DFT results

BiNS2F6 (space group Cmmm), +1.5% shear strain between [100] and [010]
functional: PBEsol+D3
remark: doubtful
hole effective mass (harmonic mean over directions): 3.027 m_e

NaFeInF6 (space group #102)
functional: r2SCAN+U shifted to the HSE06 gap
calculated offset of the absorption onset above the band gap: 2.81 eV
E_onset (direct absorption, α = 10/μm): 7.23 eV
optical absorption coefficient for vertical transitions at a wavelength of 589 nm: 0.00 per μm
ideal solar cell efficiency η (thickness L = 0.5 μm, direct absorption): 0.5 %

Ba2YO3F (space group #129)
functional: r2SCAN
VB1–VB2 splitting: 0.00 eV

Sr2BiV3O11 (space group #2), substitutional lanthanum impurity at the strontium site, 2i Wyckoff site with reduced coordinates (0.15, 0.25, 0.48)
functional: HSE06
remark: further charges may be stable
E(+/0) - E_VBM: 2.94 eV
E_CBM - E(+/0): 1.11 eV

Al0.5625In0.4375As–GaSb0.375As0.625 heterointerface, (001) orientation, at the in-plane lattice constant of InP
functional: HSE06 + SOC
band offset CBM(second layer) − CBM(first layer): -0.216 eV
band offset VBM(first layer) − VBM(second layer): -0.675 eV
calculated band gap of the first layer: 1.528 eV
calculated band gap of the second layer: 0.637 eV

Cu2GaAlTe4 (space group #82)
functional: r2SCAN+rVV10
E_f: -0.36 eV/atom

TlIn2NpO8 (space group #65)
functional: r2SCAN shifted to the HSE06 gap
calculated offset of the absorption onset above the band gap: 0.28 eV
E_onset (direct absorption, α = 10/μm): 3.78 eV
optical absorption coefficient for vertical transitions at a wavelength of 589 nm: 0.00 per μm
ideal solar cell efficiency η (thickness L = 0.5 μm, direct absorption): 5.0 %

ScHf2Pt3 (space group #123)
functional: PBEsol
density of states N(E) averaged over approximately E_F ± 0.2 eV: 0.809 states/eV per atom
intraband plasma frequency ω_p (isotropic average): 6.074 eV
free-carrier plasma energy in the ab plane: 6.466 eV
free-carrier plasma energy in the c direction: 5.204 eV
⟨ρλ⟩ (orientational average): 7.644 10⁻¹⁶ Ω m²
ρλ figure of merit for basal-plane transport: 6.879 10⁻¹⁶ Ω m²

TaNbPd6 (space group #25)
functional: r2SCAN
Drude plasma energy ħΩ_p: 3.82 eV
rms electron group velocity at E_F: 4.11 ×10⁵ m/s
λ × ρ_0: 15.3 ×10⁻¹⁶ Ω m²
ħω_p,min: 3.14 eV
maximum Drude plasma frequency: 4.19 eV
ρ × λ (best axis): 12.1 ×10⁻¹⁶ Ω m²

FeN (space group #216), T/K = 300
functional: r2SCAN
remark: These force constants put the top of the spectrum at 581 cm⁻¹, where frozen waves give 616, so the fit is doubtful
frequency below which phonons contribute 50% of κ_L: 85 cm^-1
frequency below which phonons contribute 90% of κ_L: 176 cm^-1

Ag2ZnSiS4 (space group I-4)
functional: HSE06+D3
calculated min. direct gap: 3.10 eV
density: 4.51 g/cm3
decomposition energy (negative if stable): -21 meV/atom
experiment: Ag2ZnSiS4 (monoclinic, Pc): band gap 3.28 eV (direct), density 4.366 g/cm³ (calculated from X-ray cell)

cubic Sc2O3 (111) (space group #206)
functional: r2SCAN
surface energy per unit area: 1.14 J m⁻²

Mg17Al11Si (space group #8)
functional: r2SCAN
Al 3p orbital occupancy per atom: 3.0
centroid of the occupied Al 3p PDOS (E_F = 0): -3.30 eV
Si 3p orbital occupancy per atom: 3.5
centroid of the occupied Si 3p PDOS (E_F = 0): -3.58 eV

germanium-oxygen glass (33.3 at.% Ge and 66.7 at.% O), substitutional rhodium impurity at the germanium site
functional: HSE06
remark: this method missed its lab check; a learned potential made the glass
1σ site-to-site variation in the vertical trap level above E_V, charge state change +1 to 0: 0.21 eV
1σ site-to-site variation in the vertical trap level above E_V, charge state change 0 to +1: 0.30 eV
1σ site-to-site variation in the vertical trap level above E_V, charge state change 0 to -1: 0.26 eV
1σ site-to-site variation in the vertical trap level above E_V, charge state change -1 to 0: 0.23 eV
1σ site-to-site variation in the vertical trap level above E_V, charge state change -2 to -1: 0.68 eV

NbMnPt6 (space group #123)
functional: r2SCAN + SOC
orbital moment of Nb for c-axis magnetisation: 0.006 μB
m_orb(Nb) for M ∥ a: 0.008 μB

I4/mcm Ni2B(110) on Fm-3m KI(100)
functional: r2SCAN+rVV10 with HSE06 band edges
remark: this method failed a lab check: a barrier's change between two metals on one substrate
barrier height Φ_Bn: 1.42 eV
barrier height Φ_Bp: 3.29 eV

BaIr2Ga2 (space group I4/mmm)
functional: r2SCAN
V/N: 20.6 Å³/atom

ZnCo2O4 (space group #227), using the r2SCAN+U-optimized structure
functional: HSE06
calculated min. direct gap: 4.04 eV
experiment: ZnCo2O4 (Fd-3m): band gap 1.3 eV (film, x-ray photoemission and absorption with optical spectroscopy)

Li8ReO6 (space group #148)
functional: r2SCAN
m_e*: 5.90 m_e

Ag2BiSbSe4 (space group #74)
functional: r2SCAN
antimony 5s band centre (filled states only, valence band top at zero): -8.73 eV
Sb 5p orbital occupancy per atom: 2.4
Se 4p orbital occupancy per atom: 4.6
selenium 4p band centre (filled states only, valence band top at zero): -3.18 eV

FrLuMo2O8 (space group #164)
functional: r2SCAN+U
ω_max: 977 cm^-1
mean phonon frequency: 341 cm^-1
equivalent Debye temperature for the first phonon frequency moment: 653 K
largest phonon band gap: 430 cm^-1
vibrational zero-point energy: 63.3 meV/atom
specific heat c_v at 298 K: 0.322 J/(g K)

K3Ti2Cl9 (space group #36)
functional: r2SCAN+U+rVV10 shifted to the HSE06 gap
refractive index at 589 nm for light polarized along a: 1.82
refractive index for 589 nm light polarised parallel to the b-axis: 1.80
c-axis refractive index at 589 nm: 1.84

KDyS2 (space group #166), potassium-on-dysprosium antisite
functional: r2SCAN+rVV10 with HSE06 band edges
remark: further charges may be stable
N_unpaired (excluding 4f, q = -1): 1
N_unpaired (excluding 4f, q = -2): 0.00

Ca2Ga2SiO6(OH)2 (space group #121)
functional: r2SCAN
m_e*: 0.47 m_e